Task: estimate the HSEsol result for InAs.
Answer: volume per atom 27.6 Å³/atom
When it is measured, the volume is 27.79 Å³/atom (diffraction).

Q: What does r2SCAN+rVV10 give for monoclinic NbCrYO₇ (space group P2₁/c, #14)?
A: The volume per atom is 13.5 Å³/atom.

Task: estimate the DFT-r2SCAN result for orthorhombic PbOHCl (space group Pnma, #62).
Answer: volume per atom 17.6 Å³/atom
As measured, it has a volume of 17.33 Å³/atom (diffraction).

Task: estimate the r2SCAN+U result for trigonal Fe₃BiLa₂O₉ (space group P3c1, #158).
Answer: volume per atom 12.2 Å³/atom

Q: What does DFT-r2SCAN give for a random solid solution of SrRuAsO₆ (space group P3̄1m, #162)?
A: The volume per atom is 13.2 Å³/atom.

Task: estimate the DFT-r2SCAN result for Ba6Tc3O14 (space group P3).
Answer: volume per atom 18.1 Å³/atom

Task: estimate the DFT-r2SCAN result for SrNbWTe5 (space group P21/m).
Answer: volume per atom 30.4 Å³/atom

Task: estimate the DFT-r2SCAN result for RbCdB3O6 (space group C2/c).
Answer: volume per atom 13.6 Å³/atom

Task: estimate the DFT-r2SCAN result for hexagonal Yb₅Si₃ (space group P6₃/mcm, #193).
Answer: volume per atom 25.2 Å³/atom

Task: estimate the DFT-r2SCAN result for monoclinic Li₄O₄C (space group Cm, #8).
Answer: volume per atom 9.9 Å³/atom

Q: What does DFT-HSE06 give for rhombohedral Al₄CuAg₂ (space group R3m, #160) (ε_biax = -3% in the (0001) plane)?
A: The volume per atom is 15.3 Å³/atom.

Task: estimate the vdW-DF result for cubic In₂RhLi (space group Fm3̄m, #225).
Answer: volume per atom 18.4 Å³/atom

Task: estimate the DFT-r2SCAN result for tetragonal Pd₂LaGeSb (space group P4/nmm, #129).
Answer: volume per atom 21.1 Å³/atom

Task: estimate the DFT-r2SCAN result for monoclinic V₃NaO₇ (space group C2, #5).
Answer: volume per atom 12.5 Å³/atom

Q: What does DFT-r2SCAN give for trigonal ordered ZnS₀.₅Se₀.₅ (space group P3m1, #156) (under 4 GPa)?
A: The volume per atom is 20.1 Å³/atom.

Q: What does DFT-r2SCAN give for MgInGa6 (space group Pmm2)?
A: The volume per atom is 19.8 Å³/atom.

Task: estimate the DFT-r2SCAN result for orthorhombic W₂AlLiN₄ (space group Pnnm, #58).
Answer: volume per atom 9.1 Å³/atom

Task: estimate the r2SCAN+U result for monoclinic Mn₈Ca₇SrO₂₃ (space group Pm, #6).
Answer: volume per atom 10.9 Å³/atom

Q: What does HSE12s give for Mg2Sb3As (space group C2)?
A: The volume per atom is 29.1 Å³/atom.

Task: estimate the DFT-PBEsol result for trigonal ordered Mg₀.₂₅Zn₀.₇₅S (space group P3m1, #156).
Answer: volume per atom 20.0 Å³/atom

Task: estimate the MACE-MPA-0 (machine-learned potential) result for tetragonal TiHf₃CN₂ (space group I4mm, #107).
Answer: volume per atom 12.9 Å³/atom

Q: What does DFT-r2SCAN give for monoclinic GaIrHf₂ (space group P2₁/m, #11)?
A: The volume per atom is 18.6 Å³/atom.

Q: What does HSE12+SOC give for monoclinic Hg₃CdSeS₂Te (space group Cm, #8)?
A: The volume per atom is 28.5 Å³/atom.

Task: estimate the r2SCAN+rVV10 result for ZrS2 (space group P21/m) (no spin).
Answer: volume per atom 20.3 Å³/atom